## BiSbTe₃ (R3m, #160)
r2SCAN, of the electrons alone, at long wavelengths results
birefringence: 1.248
refractive index: 5.448

## Lu₂AgCuTe₄ (P3m1, #156)
r2SCAN, of the electrons alone, at long wavelengths results
birefringence: 0.075
refractive index: 3.098

## MoSe₂ (molybdenum(IV) selenide) (P31m, #157)
r2SCAN, of the electrons alone, at long wavelengths results
birefringence: 1.797
refractive index: 4.843
measured: MoSe2 (2H, P63/mmc): refractive index = 4.83 (at 750 nm, Kramers-Kronig reflectivity); MoSe2 (layered, uniaxial, P63/mmc): size of the birefringence = 1.44 (at 1550 nm, optically negative, spectroscopic ellipsometry)

## α-lanthanum metaborate
r2SCAN, of the electrons alone, at long wavelengths results
birefringence: 0.102
refractive index: 1.781
measured: refractive index = 1.662 (monoclinic, single crystal, at 589 nm, least principal value)